DFT results

Within DFT (r2SCAN), Ru1 Ti4 in R-3m, No. 166 is found to have a R(589 nm) of 55.91 %, a 589 nm refractive index of 4.139, a k at 589 nm of 3.338, a 193 nm refractive index of 0.927 and a k at 193 nm of 2.409. Within DFT (r2SCAN), Ba1 Cu1 Er1 S3 in Cmcm, No. 63 is found to have a ratio of bulk modulus to shear modulus of 1.81, a longitudinal elastic wave velocity (vl) of 4.32 km s⁻¹, a transverse speed of sound of 2.44 km s⁻¹, a mean sound speed of 2.71 km s⁻¹, a T_Debye of 285 K and an amorphous limit of the lattice thermal conductivity of 0.64 W/mK. Within r2SCAN+rVV10, Ag5 S3 in P-1, No. 2 is found to have a magnetic moment of 0.00 μB per atom. Within hybrid DFT (HSE06), interstitial Li in ReO3-type UO3 (remark: The perfect crystal gains by a distortion that a defect or a carrier set off in another calculation, so it is probably unstable at 0 K, and these numbers are for the undistorted form) is found to have an E(+/0) - E_VBM of 2.17 eV and an E_CBM - E(+/0) of 1.07 eV. Bi1 Ga1 O6 W1 in P312, No. 149 was studied in PET-OMat-S (machine-learned potential), where its bulk modulus B equals 135 GPa. A H substitutional on O in amorphous ZrAlO (atomic ratio Zr:Al:O = 18.2:18.2:63.6) (mean over sites) was studied in hybrid DFT (HSE06) (remark: this method failed its lab check; a learned potential made the glass; only 2 of 6 sites gave a value), where its effective electron–electron correlation energy U (charge state 0) equals 0.22 eV. C1 Li2 N2 in I4/mmm, No. 139 (-1% biaxial strain in the (001) plane) was studied in DFT-PBEsol (remark: without LO-TO splitting), where its top zone-centre optical mode equals 2080 cm-1. In experiments on unstrained C1 Li2 N2 (I4/mmm), the highest zone-centre phonon is 2035 cm⁻¹ (powder, diffuse-reflectance FTIR). Ag1 B1 Se2 in P21, No. 4 was studied in DFT (r2SCAN), where its me* (DOS) equals 1.4 m_e, its effective density of states in the conduction band at 300 K equals 4.1e+19 per cm³, its energy separation to the next conduction band equals 1.65 eV, its hole effective mass mh* equals 0.63 m_e, its hole DOS effective mass equals 1.0 m_e and its VB effective density of states at 300 K equals 2.5e+19 per cm³. Within hybrid DFT (HSE06), the Ti-N pair (Ti_Hf–N_O) in zircon-type HfSiO4 (remark: N_O–Ti_Hf(+5) may not be converged; the host may rearrange around N_O–Ti_Hf(+5); shallow levels aren't counted) is found to have a maximum stable charge of 5 e. Ni1 Pd2 Sn4 in R-3m, No. 166 was studied in DFT (r2SCAN) (remark: metallic, and in good metals electrons carry most of the heat), where its ratio of bulk modulus to shear modulus equals 2.75, its longitudinal elastic wave velocity (vl) equals 4.23 km s⁻¹, its transverse speed of sound equals 2.09 km s⁻¹, its mean sound speed equals 2.35 km s⁻¹, its T_Debye equals 257 K and its amorphous limit of the lattice thermal conductivity equals 0.63 W/mK. Cr4 O13 Rb2 in P21/c, No. 14 was studied in r2SCAN shifted to the HSE06 gap, where its long-wavelength limit of the optical refractive index n∞ equals 1.95, its electronic contribution to the dielectric constant equals 3.79, its 589 nm refractive index equals 2.03, its long-wavelength birefringence equals 0.061, its birefringence Δn at 589 nm equals 0.061 and its V-number equals 15. Within DFT (r2SCAN), As12 Ni16 Pr5 Zr3 in P-62m, No. 189 is found to have a shortest Ni–As distance of 2.31 Å, a shortest Zr–As distance of 2.66 Å and a shortest Pr–As distance of 3.02 Å. Fe1 Ni4 Y1 in Cmmm, No. 65 was studied in DFT (r2SCAN), where its orbital-resolved DOS at EF for Y 4d (eV⁻¹ per Y atom) equals 0.32, its orbital-resolved DOS at EF for Fe 3d (eV⁻¹ per Fe atom) equals 0.60 and its orbital-resolved DOS at EF for Ni 3d (eV⁻¹ per Ni atom) equals 0.36. Ba2SrPd9 in R-3m was studied in DFT (r2SCAN), where its resistivity–mean free path product along the worst axis equals 35.3 ×10⁻¹⁶ Ω m² and its charge-current spin polarization Pj equals -6 %. Within hybrid DFT (HSE06), a neutral Zn-on-Co antisite in Co1 Ga2 Sc4 Zn1 in R-3m, No. 166 (32-atom cell, from the pure elements) (remark: doubtful: it includes the strain energy of another functional's geometry) is found to have a formation enthalpy of 0.51 eV. Within DFT (r2SCAN), Ca2RhPdN in P4/mmm is found to have a calculated band gap Eg of 0.00 eV. Br5 La2 in P21/m, No. 11 (at 300 K) was studied in r2SCAN+rVV10, where its cubic-to-harmonic force ratio in percent at classical thermal displacements equals 20, its 4ph percentage of the scattering rate of heat-carrying modes equals 8 and its percentage contribution of tunneling to thermal conductivity equals 9. Within DFT (r2SCAN), K2CrTe3O12 in C2/m is found to have an energy above hull (E_hull) of 0.0 meV atom⁻¹, a crystal binding energy relative to isolated atoms of 4.03 eV atom⁻¹, a volumetric mass density of 4.66 g/cc and a ΔHf (incl. SOC) of -1.453 eV atom⁻¹. Within r2SCAN+rVV10, Ge2 Te3 in P-31m, No. 162 (at 300 K) is found to have a phonon frequency below which 50% of the heat is carried for a grain size of 100 nm of 34 cm-1 and a phonon frequency below which 90% of the heat is carried for a grain size of 100 nm of 68 cm-1. Within r2SCAN+U, Fe3Cr2P6TeO24 in R3 is found to have an EFG Vzz (Te) of -12.8 ×10²¹ V/m² and an asymmetry parameter of the electric field gradient at Te of 0.00. Within r2SCAN+D3(BJ)-ATM, a Ge substitutional on Ti in cubic SrTiO3 in Pm-3m, No. 221 (1 in 8) is found to have a calculated largest eigenvalue gap in the neighborhood of the Fermi level of 2.328 eV and a calculated E_gap (HOMO-LUMO) of 2.328 eV. Measurements on undoped SrTiO3 (perovskite, Pm-3m) find a band gap of 3.1 eV (indirect). Within r2SCAN + SOC, Ca1 P7 in P21/c, No. 14 (remark: The undoped crystal's own electrons and holes change the coefficient by 10 μV/K or more up to 10¹⁸ per cm³ at 900 K, and the second set's often at heavier doping and lower temperature too. Those values hang on the gap, and on giving electrons and holes the same relaxation time. r2SCAN usually makes a gap too narrow. HSE06 gives these bands a gap of 1.62 eV) is found to have an undoped electrical conductivity over relaxation time at 600 K of 7.3e-05 ×10¹⁸ per Ω m s and an undoped electrical conductivity over relaxation time at 900 K of 0.0058 ×10¹⁸ per Ω m s. Within DFT (r2SCAN), LaAu3In in Cmcm is found to have an average atomic basin volume of lanthanum from Bader analysis of 21.7 Å^3, an average atomic basin volume of gold from Bader analysis of 25.1 Å^3 and an average atomic basin volume of indium from Bader analysis of 19.1 Å^3. CsPbCrF6 in Imma was studied in r2SCAN+U, where its mean-field critical temperature equals 16 K, its paramagnetic Curie temperature θp equals -16 K, its magnon bandwidth equals 2.8 meV and its max. magnon speed equals 1.6 km s⁻¹.